DFT results

| Formula | Space group | System | Method | Sommerfeld coefficient γ [mJ/(mol K²)] | experiment |
|---|---|---|---|---|---|
| Pt2PdCu3 | P4/mmm | - | PBEsol+DMFT | 10.812 | - |
| La2RuZn3 | R-3m | - | PBEsol+DMFT | 10.944 | - |
| ZnNi3O4 | Pm-3n | - | PBEsol+DMFT | 113.60 | - |
| Ta2CrFeRu2 | C2/m | - | PBEsol+DMFT | 22.254 | - |
| TaCo4Ga3 | I4/mmm | (100) surface plane, 6.1 Å slab | PBEsol+DMFT | 18.080 | - |
| PtNi2 | C2/m | (010) surface plane, 3.7 Å slab | PBEsol+DMFT | 81.72 | - |
| NbCu3 | Pm-3m | - | PBEsol+DMFT | 25.680 | - |
| MoV2 | Fd-3m | - | PBEsol+DMFT | 4.830 | - |
| Co2AgCu3Al2 | R3m | - | PBEsol+DMFT | 20.752 | - |
| CrAs2 | C2/m | - | PBEsol+DMFT | 4.677 | - |
| Ba2PdCuP2 | Amm2 | - | PBEsol+DMFT | 3.024 | - |
| Sc3NiAu2 | P4/mmm | - | PBEsol+DMFT | 11.820 | - |
| Ta5Mn4Ni | P4/mmm | - | PBEsol+DMFT | 17.10 | - |
| L12 ZrRh3 | Pm-3m | (111) in-plane biaxial strain of +1.2% | PBEsol+DMFT | 9.156 | - |
| Ni5GaP | P4/mmm | - | PBEsol+DMFT | 3.318 | - |
| SrCuO4 | P-1 | (001) surface, 6.1 Å film | PBEsol+DMFT | 16.668 | - |
| NbSn2 | I4/mmm | - | PBEsol+DMFT | 3.024 | - |
| Zr2Ni2Sn | P4_2/mnm | (100) surface plane, 3.5 Å slab | PBEsol+DMFT | 16.725 | - |
| Ga2V2O7 | C2/m | - | PBEsol+DMFT | 42.59 | - |
| Ti2AlN MAX phase | - | +0.8% [0001] uniaxial strain | PBEsol+DMFT | 5.180 | unstrained Ti2AlN (MAX phase, P63/mmc): Sommerfeld coefficient = 5.92 mJ/(mol K²) (low-temperature heat capacity) |
| Sr2Ti2Bi2OF2 | I4/mmm | - | PBEsol+DMFT | 14.895 | - |
| TaCo3 | Fmmm | - | PBEsol+DMFT | 31.796 | - |
| RhAl2 | I4/mmm | - | PBEsol+DMFT | 1.950 | - |
| IrCo2 | Fd-3m | - | PBEsol+DMFT | 20.160 | - |
| BaCaTaNbO6 | F-43m | +2% [001] uniaxial strain | PBEsol+DMFT | 8.94 | - |
| Ti3Pd2PtIn3 | P-62m | - | PBEsol+DMFT | 33.669 | - |
| TaTi3Ru2Rh2Co4Al4 | Fmm2 | - | PBEsol+DMFT | 38.93 | - |
| PdTe | R3m | - | PBEsol+DMFT | 2.288 | PdTe (P63/mmc): Sommerfeld coefficient = 6.3 mJ/(mol K²) (below 10 K, from the heat capacity, on a polycrystal) |
| ZrTaCoSi2 | I-4m2 | - | PBEsol+DMFT | 27.655 | - |
| ReRuFeAl | F-43m | cell parameters taken from MnRuFeAl | PBEsol+DMFT | 42.08 | - |
| Nb3Pd | Cmmm | (010) surface plane, 8.7 Å slab | PBEsol+DMFT | 12.880 | - |
| Co2Sb3 | R-3c | on the lattice of Mo2Sb3 | PBEsol+DMFT | 14.130 | - |